Calculated properties

Q: What does DFT-PBEsol give for Zr2CS MAX phase (P6_3/mmc, hexagonal) (compare: mixture)?
A: The volume in PBEsol is 15.03 Å³ per atom and the formation energy in PBEsol is -1.490 eV per atom.
In experiments on it, the volume is 15.12 Å³/atom (diffraction).